formula & symmetry & system & theory & remark & result & experimental value \\
\hline
monoclinic Ba$_2$CaGa$_2$P$_4$ & C2/m, no. 12 & - & r2SCAN+rVV10 & - & average phonon frequency of the Ba atoms 82 cm-1; average phonon frequency of the Ca atoms 184 cm-1; average phonon frequency of the Ga atoms 157 cm-1; average phonon frequency of the P atoms 238 cm-1 & - \\
triclinic Ca$_2$Cu(SeO$_2$Cl)$_2$(SeO$_3$)$_2$ & P$\bar{1}$, no. 2 & - & r2SCAN+U & - & T$_{ord}$ (mean field) 11 K; paramagnetic Curie temperature θ$_p$ -11 K; magnon energy bandwidth 5.5 meV; largest spin-wave velocity 4.4 km/s & - \\
NiIrSbO6 & P42nm & - & r2SCAN+U & - & highest spin moment in any atom-centred sphere 1.67 μ_B; energy difference E$_{non}$-AM − E$_{AM}$ between the most stable non-altermagnetic and altermagnetic orders -28 meV per magnetic atom & - \\
rhombohedral Sr$_2$Ca$_2$Pt$_3$ & R$\bar{3}$m, no. 166 & - & r²SCAN & - & ε′(633 nm) 1.4; ε″(633 nm) 16 & - \\
Ca2ScInO5 & Cmc21 & - & r²SCAN & - & m$_e$* 0.42 m₀ & - \\
tetragonal Ti$_5$Si$_4$ & P4$_1$2$_1$2, no. 92 & Ti 2p core level, reference: titanium, in space group 194 & r²SCAN & - & Fermi-level-referenced binding energy (BE) 453.61 eV; core-level shift -0.19 eV; ΔBE (initial-state contribution) -0.28 eV; final-state contribution to the core-level shift 0.09 eV & - \\
tetragonal KRhP & P4/nmm, no. 129 & - & r2SCAN+rVV10 & - & imaginary part of the interband dielectric function at 3 eV 6.6; imaginary part of the interband dielectric function at 5 eV 2.7 & - \\
TeSeO4 & Cc & Al on Te's site, in the growth that favours it most & r2SCAN with HSE06 band edges & further charges may be stable & formation energy in the -1 charge state with the Fermi level at the valence band maximum 2.76 eV; formation energy in the -2 charge state with the Fermi level at the valence band maximum 5.75 eV; formation energy in the -3 charge state with the Fermi level at the valence band maximum 8.23 eV & - \\
trigonal Mn$_3$Rh$_2$Pt & P$\bar{3}$m1, no. 164 & (10$\bar{1}$0) surface, 3.7 Å film & r²SCAN & - & computed electronic band gap 0.00 eV & - \\
post-perovskite Mn$_2$O$_3$ & - & - & GGA-PBEsol & - & V/N 9.1 Å^3/atom & Mn2O3 (Ia-3): volume 10.48 Å³/atom (diffraction) \\
trigonal La$_3$Te$_2$S & P$\bar{3}$m1, no. 164 & at 4 GPa & r²SCAN & - & 300 K lattice-scattering resistivity in the basal plane 40.02 micro-ohm cm; phonon-limited resistivity along the c axis at 300 K 31.16 micro-ohm cm; electron-phonon coupling constant λ 0.413; electron mean free path at 300 K 5.102 nm & - \\
Fm-3m YN(100) on Pmc21 AlGaN2(010) [wurtzite (10-10)] & - & - & r2SCAN+rVV10 & - & work of separation per unit area 1.43 J/m2; shortest interfacial contact distance 2.08 Å; interface dipole -1.78 eV & - \\
rhombohedral LaMg$_2$Pd$_2$Ga$_2$ & R$\bar{3}$m, no. 166 & - & r²SCAN & - & 400–700 nm absorption cross section per volume of a sphere in water in the small-particle limit 25 μm²/μm³; 700–1350 nm absorption cross section per volume of a sphere in water in the small-particle limit 5.4 μm²/μm³ & - \\
trigonal LiBaYCl$_6$ & P$\bar{3}$1c, no. 163 & - & r2SCAN+rVV10 & - & m$_e$* 3.70 m₀ & - \\
monoclinic Cs$_3$RbSn$_4$Bi$_2$Sb$_2$ & Pm, no. 6 & 2 + 2 superlattice & MACE-MPA-0 (machine-learned potential) & - & V/N 42.0 Å^3/atom & - \\
orthorhombic LaGa$_4$ & Imma, no. 74 & - & r²SCAN & - & C$_{44}$ 38.9 GPa; C$_{55}$ 30.9 GPa; C$_{66}$ 48.8 GPa & - \\
SrBiRuO6 & P-31c & - & r²SCAN & - & ΔE$_{hull}$ 18 meV per atom; atomization energy per atom 4.62 eV per atom; crystal density 6.10 g/cm³; ΔH$_f$ (incl. SOC) -1.521 eV per atom & - \\
CaGaO(BO3) & Ccc2 & Si on B's site & HSE & - & (0/+) level relative to the valence band maximum 4.87 eV; donor ionization energy (0/+) 0.99 eV; acceptor ionization energy (-/0) 5.08 eV; (-/0) level's depth below the conduction band minimum 0.77 eV & - \\
tetragonal La$_2$YMg$_3$ & P4/mmm, no. 123 & - & r²SCAN & - & CIELAB lightness L* 81; color coordinate a* 6; b* value 0.00; C* 6 & - \\
cubic YLaAl$_4$ & F$\bar{4}$3m, no. 216 & - & GGA-PBEsol & - & lowest zone-center optical phonon frequency (negative if imaginary) 131.3 cm-1 & - \\
tetragonal CoPd$_2$Pt & P4/mmm, no. 123 & - & r²SCAN & - & D(E$_F$) 0.90 per eV per atom & - \\
triclinic Rb$_2$CeCuF$_8$ & P$\bar{1}$, no. 2 & - & r2SCAN+U & - & ΔE$_{hull}$ 53 meV per atom; crystal density 4.44 g/cm³ & - \\
cubic Ru$_3$Pt & Pm$\bar{3}$m, no. 221 & - & MACE-MPA-0 (machine-learned potential) & without LO-TO splitting & ω$_{max}$(Γ) 152 cm-1 & - \\
tetragonal BaSr$_2$SiO$_5$ & I4/mcm, no. 140 & - & PBEsol, at the ground state's structure & - & predicted Ce³⁺ 5d level position below the host CBM 1.42 eV & - \\